Computed values

[rev-vdW-DF2] Sb2 Sn1 Te4 (space group No. 166), 2D sheet, 2 layers thick: cleavage energy = 0.4 J/m2
[PBEsol] WMoCSi (space group P3m1): lowest optical phonon at the zone centre (negative if imaginary) = 169.0 cm⁻¹, resistivity from phonons at 300 K (in the basal plane) = 26.64 μΩ cm, resistivity from phonons at 300 K (along c) = 13.73 μΩ cm, electron-phonon coupling constant λ = 0.313, electrons' mean free path at 300 K = 7.988 nm
[r2SCAN+rVV10] ordered K₀.₅Na₀.₅BeF₃ (space group No. 1): formation energy = -3.3 eV/atom
[PBEsol] VSe (space group P63/mmc) (remark: not the ground state): net magnetic moment = 1.0 μB/atom
[PBEsol] ordered Ta₁.₅Nb₀.₅O₅ (space group No. 6): hole mass (harmonic mean over directions) = 2.064 m_e
[non-SCC DFTB (tight binding)] alpha-quartz SiO2 (space group P3121), +3.6% uniaxial strain along [0001]: volume = 13 Å³/atom; vs measured: unstrained SiO2 (P3221): volume 12.57 Å³/atom (diffraction)
[r2SCAN] Hf2 Hg1 Pd2 (space group No. 127): formation energy = -0.6 eV/atom
[anisotropic Eliashberg theory in PBEsol] SrAu4Cd2 (space group I4/mmm): superconducting temperature by anisotropic Eliashberg theory = 0.0 K
[HSE06] Mg26ZnO27 (space group Fm-3m): calculated band gap = 6.3 eV
[PBE] α-GeTe: lowest optical phonon at the zone centre (negative if imaginary) = 89.08 cm⁻¹
[PBEsol] rutile SnO₂ (space group No. 136): density = 6.844 g/cm³, mean distance to the nearest neighbour = 2.067 Å, lattice constant a = 4.771 Å, lattice constant c = 3.213 Å, mean distance from the Sn site to its 6 nearest neighbours = 2.070 Å; vs measured: density 6.992 g/cm³ (cassiterite, tetragonal, X-ray), a = 4.761, c = 3.201 Å (tetragonal, polycrystal, minority phase in sintered SnTe pellet, powder XRD Rietveld)
[PBEsol] NaInO2 (space group R-3m), -2.25% uniaxial strain along [0001]: transverse speed of sound in a polycrystal = 3.295 km/s, elastic Debye temperature = 473.1 K
[r2SCAN] Er1 In1 Ir2 (space group No. 194): density = 14.26 g/cm³, states at Fermi level = 1.034 per eV per atom
[r2SCAN with spin-orbit coupling in second variation] Mn5Rh7Te2 (space group R-3m): anisotropy constant K in r2SCAN = 0.30 MJ/m³, anisotropy energy per magnetic atom in r2SCAN = 0.033 meV, orbital moment of the most magnetic atom in r2SCAN = 0.010 μB
[r2SCANh] Be3 O4 Sr1 (space group No. 190): calculated least direct gap = 5.48 eV, density = 3.68 g/cm³
[r2SCAN] C2 Li2 O6 Zn1 (space group No. 148): density = 3.31 g/cm³, energy above competing phases = 19 meV/atom, cohesive energy = 5.15 eV/atom
[r2SCAN] Fe1 P1 S1 (space group No. 14): volume = 13 Å³/atom
[PBE] Mn3 S16 (space group No. 2): density = 2.14 g/cm³, energy above competing phases = 61 meV/atom, cohesive energy = 3.41 eV/atom
[r2SCAN] Au1 Cd2 Ga1 O4 (space group No. 164): largest atomic moment = 0.09 μB, magnetisation = 0.02 T, size of the spin polarisation at Fermi level = 73 %, lead of parallel spins over the best other order = 4.5 meV per magnetic atom
[r2SCAN] C2 Hf1 Si1 (space group No. 160), uniaxially strained by +2% along [0001], zero transverse strain: calculated band gap = 1.5 eV
[PBEsol] zinc-blende ZnS (space group F-43m), +2.4% biaxial strain in the (001) plane: hole mass (harmonic mean over directions) = 0.348 m_e, shear modulus (Hill average) = 34.23 GPa, Young's modulus (Hill average) = 88.93 GPa, energy relative to the unstrained cell = 5.319 meV/atom, Poisson's ratio (Hill average) = 0.299; vs measured: unstrained ZnS (F-43m): Poisson's ratio 0.32 (polycrystal, 293 K, multispectral grade); unstrained ZnS (cubic, F-43m): shear modulus 33 GPa (polycrystal, 293 K); unstrained ZnS (zincblende, F-43m): hole mass 0.59 m_e (300 K), Young's modulus 75 GPa
[PBEsol] Al1 Ga2 N3 (space group No. 119), -0.5% (001) biaxial strain: bulk modulus = 198 GPa
[PBEsol] Cs1 Te2 Y1 (space group No. 166): static dielectric constant = 13
[r2SCAN+U] Cr1 F2 I2 K1 (space group No. 189): net magnetic moment = 0.0 μB/atom
[PBE] Ta5Os2Al (space group I4/mmm): density = 16.28 g/cm³, energy above competing phases = 113 meV/atom, cohesive energy = 7.86 eV/atom, states at Fermi level = 0.73 per eV per atom
[r2SCAN+rVV10] Lu2 Ni2 Pb1 (space group No. 141): net magnetic moment = 0.0 μB/atom
[PBEsol] Al2 Ga1 P3 (space group No. 119): volume = 20 Å³/atom
[PBEsol] K1 Li4 Sb4 (space group No. 71), wavelength: 633, thickness: 10: least plasma energy over polarisations = 3.64 eV, reflectance at 633 nm = 43 %, plasmonic quality −ε1/ε2 at 633 nm = 1.55, lightness L* = 75, redness a* = -5, yellowness b* = -2
[PBEsol] HfV3N4 (space group P4/mmm), on the lattice of HfTi3N4: net magnetic moment = 0.1 μB/atom
[PBEsol] ZrCuSn (space group P63mc): phonon-limited resistivity at 300 K along the best direction = 23.08 μΩ cm, ratio of the highest to the lowest resistivity by direction = 4.90, phonon-limited resistivity at 77 K by Ziman's formula = 8.62 μΩ cm, rise of the phonon-limited resistivity with temperature at 300 K = 0.35 % per K, Drude lifetime of the electrons at 300 K = 13.0 fs, plasma energy in PBEsol = 2.77 eV
[AM05] Ca1 Cu2 Si2 (space group No. 139): density of states within about 0.2 eV of the Fermi level = 0.299 states/eV per atom
[r2SCAN] Ba1 N4 P1 Ta1 (space group No. 82): density = 5.42 g/cm³, energy above competing phases = -4 meV/atom, cohesive energy = 5.85 eV/atom